* Nb$_6$K$_7$SbO$_{21}$ [R$\bar{3}$m], no spin: DFT-r2SCAN density 4.81 g/cm³, cohesive energy 5.68 eV/atom
* TaBaLiO$_4$ [I$\bar{4}$]: DFT-HSE06 calculated band gap 6.32 eV
* hcp magnesium metal: PET-OMAD-S (machine-learned potential) shear modulus (Hill average) 19.65 GPa, Young's modulus (Hill average) 49.76 GPa, elastic constant C11 62.87 GPa, elastic constant C12 25.17 GPa, elastic constant C13 18.92 GPa, elastic constant C33 67.67 GPa [lab value: shear modulus 17.3 GPa (hcp, polycrystal), Young's modulus 45 GPa (soft), C11 59.4 GPa (hcp, single crystal, 300 K), C12 25 GPa (hexagonal, single crystal, 298 K, adiabatic), C13 21.4 GPa (hexagonal, single crystal, 298 K), C33 58.7 GPa (hexagonal, single crystal)]
* CdLi$_2$GeO$_4$ [I$\bar{4}$2m]: DFT-r2SCAN volume 11.4 Å³/atom [lab value: CdLi2GeO4 (Pmn21): volume 11.65 Å³/atom (diffraction)]
* TlBiF6 [Fm-3m]: DFT-r2SCAN volume 26.0 Å³/atom
* Al$_2$Ru$_2$Nd$_2$B [I4/mmm]: DFT-PBE formation energy -0.53 eV/atom
* Na$_3$AlF$_6$ (sodium aluminum fluoride) [Ia$\bar{3}$d]: a learned potential, harmonic, on a structure that the potential relaxed and DFT didn't lowest optical phonon at Γ (negative if imaginary) by a learned potential -86 cm⁻¹, highest phonon at Γ without the LO shift by a learned potential 667 cm⁻¹, lowest phonon among the waves that double the cell (negative if imaginary) by a learned potential -90 cm⁻¹, most imaginary phonon (negative, or 0 if there is none) by a learned potential -90 cm⁻¹, top of the phonon spectrum by a learned potential 670 cm⁻¹ [lab value: Na3AlF6 (P21/c): highest zone-centre phonon 608 cm⁻¹ (powder, 295 K, ATR infrared)]
* Na7InS3 [P-3m1]: r2SCAN+rVV10 magnetic moment 0.00 μB/atom